## In2TiC [No. 156]
r2SCAN results
formation energy: -0.1 eV/atom

## GaO2H2F [No. 2]
vdW-DF3-opt2 results
formation energy: -1.7 eV/atom

## Ti2ScN2 [No. 71]
r2SCAN results
formation energy: -1.7 eV/atom

## Mg4Bi2O9 [No. 165]
r2SCAN results
formation energy: -2.0 eV/atom

## AlFeY [No. 74]
r2SCAN results
formation energy: -0.3 eV/atom

## RuScCs2O6 [No. 225]
r2SCAN results
formation energy: -1.8 eV/atom

## cubic MnTlCl3
SCAN results
formation energy: -1.4 eV/atom

## SnGeMoSiO6 [No. 146]
r2SCAN+rVV10 results
formation energy: -1.9 eV/atom

## NbKO2 [No. 160]
LDA results
formation energy: -2.5 eV/atom

## GaPt7Pd2Sb2 [No. 65]
r2SCAN results
formation energy: -0.3 eV/atom

## Ni2PtWGe2 [No. 99]
HSE06 results
formation energy: -0.1 eV/atom

## NiSc [No. 62]
r2SCAN results
formation energy: -0.4 eV/atom
measured: NiSc (Pm-3m): formation enthalpy -89.4 kJ/mol (powder, direct synthesis calorimetry)

## chalcopyrite AlCuS2
r2SCANh results
formation energy: -1.0 eV/atom

## ZnScMg [No. 129]
PBEsol results
formation energy: -0.2 eV/atom

## Cu2MgSiSSe3 [No. 8], Cm-type order, 50% pairs of dissimilar atoms
HSE06 results
formation energy: -0.7 eV/atom

## CSe2 [No. 60]
PET-OMat-S (machine-learned potential) results
remark: doubtful: it includes the strain energy of another functional's geometry
formation energy: 0.7 eV/atom

## Au12Pt5Ba2 [No. 166]
r2SCAN results
formation energy: -0.3 eV/atom

## CaS2O3·6H2O [No. 2]
r2SCAN+rVV10 results
formation energy: -1.3 eV/atom

## RhGd2LiO6 [No. 14]
r2SCAN results
formation energy: -2.5 eV/atom

## Al6Ni5 [No. 71]
r2SCAN results
formation energy: -0.6 eV/atom

## GaBr2Cl [No. 1]
r2SCAN+D3(BJ) results
formation energy: -1.2 eV/atom

## Li4Cs2Br3Cl3 [No. 23]
LDA results
formation energy: -2.0 eV/atom

## SnHf4PN2 [No. 187]
r2SCAN results
formation energy: -1.3 eV/atom

## Ni3Sb [P63/mmc]
PBEsol results
formation energy: -0.2 eV/atom
measured: Ni3Sb (δ, Pmmn): formation enthalpy -75.3 kJ/mol, or -0.195 eV/atom

## Mo4GdNa5O16 [No. 88]
r2SCAN results
formation energy: -2.4 eV/atom

## CuCaCsBr4 [No. 11]
r2SCAN+rVV10 results
formation energy: -1.7 eV/atom

## NiWTi2 [No. 123]
r2SCAN results
formation energy: -0.2 eV/atom

## ordered Rb0.5K0.5Sr0.75Ca0.25P [No. 42]
r2SCAN results
formation energy: -0.9 eV/atom

## GaGeSb [No. 164]
optPBE-vdW results
formation energy: 0.0 eV/atom

## Ti5Ge4 [No. 92]
r2SCAN results
formation energy: -0.7 eV/atom

## LaRu4P12 [Im-3]
AM05 results
formation energy: -0.8 eV/atom

## Mn3Ni2Be20Al5 [I-4m2]
r2SCAN results
formation energy: -0.2 eV/atom